Simulation summary

- Na5B3O6(C2O4) (space group P-1): r²SCAN electronic part of the relative permittivity at the r²SCAN level 2.18
- RbIr<sub>2</sub>Sb<sub>2</sub> (space group I4/mmm, No. 139): anisotropic Eliashberg theory in PBEsol superconducting transition temperature from anisotropic Eliashberg theory 0.2 K
- Cs<sub>2</sub>MnSe<sub>4</sub> (space group I-42d, No. 122): r²SCAN net magnetization 0.0 μB/atom
- Cd<sub>4</sub>PdS<sub>4</sub> (space group P-43m, No. 215): r²SCAN volume per atom 24 A^3/atom
- K2BaW2O8 (space group R-3m): HSE06 theoretical E<sub>g</sub> 6.5 eV
- Ag<sub>5</sub>Zn<sub>2</sub>Fe<sub>3</sub>O<sub>10</sub> (space group C2/m, No. 12): r²SCAN (remark: the magnetic order is undecided) net magnetization 0.1 μB/atom
- Tl2GeBr6 (space group Fm-3m): HSE06+D3 theoretical E<sub>g</sub> 1.6 eV
- MgZrIr<sub>2</sub> (space group Fm-3m, No. 225): r²SCAN intrinsic resistivity at 300 K 7 μΩ-cm
- FeAsO4 (space group I41md): r²SCAN largest atomic magnetic moment 3.83 Bohr magnetons, μ<sub>0M</sub> 0.00 T, magnetic energy difference ΔE = E<sub>other</sub> − E<sub>FM</sub> (lowest-energy other order) -138.8 meV per magnetic atom; vs observed: FeAsO4 (P21/c): ordered moment 4.01 μB (for Fe, 4.2 K, time-of-flight neutron powder diffraction)
- Al3PAs2 (space group Cm): PBE harmonic average of the effective mass of holes over crystal directions 0.266 m_0, Hill-averaged shear modulus G<sub>H</sub> 42.14 GPa, VRH-averaged elastic modulus E 105.8 GPa, highest zone-center phonon frequency of the computed cell 402.4 1/cm, relative energy vs. Imm2 ordering 1.932 meV per atom
- tetragonal Al8 Ce1 Pd4 (space group I4/mmm): r²SCAN formation energy per atom -0.7 eV per atom
- Na2O (space group Fm-3m): PBE theoretical smallest direct gap 2.028 eV
- CdSbSe (space group R-3m, No. 166): r²SCAN+rVV10 density 5.76 g/cm^3, ΔE vs. competing phases 112 meV per atom, E<sub>coh</sub> 2.65 eV per atom
- Cs<sub>2</sub>SiAs<sub>2</sub> (space group Ibam, No. 72): r²SCAN+rVV10 min. optical phonon freq. (Γ point) 43 1/cm, highest phonon frequency at Γ with the non-analytical term correction 409 1/cm
- NaAlS<sub>2</sub> (space group I-42d, No. 122): DD-r²SCANH theoretical E<sub>g</sub> 6.0 eV
- OsBe<sub>2</sub>B<sub>2</sub> (space group Pa-3, No. 205): PBE density 8.61 g/cm^3, ΔE vs. competing phases 479 meV per atom, E<sub>coh</sub> 5.40 eV per atom, DOS(E<sub>F</sub>) 0.54 per eV per atom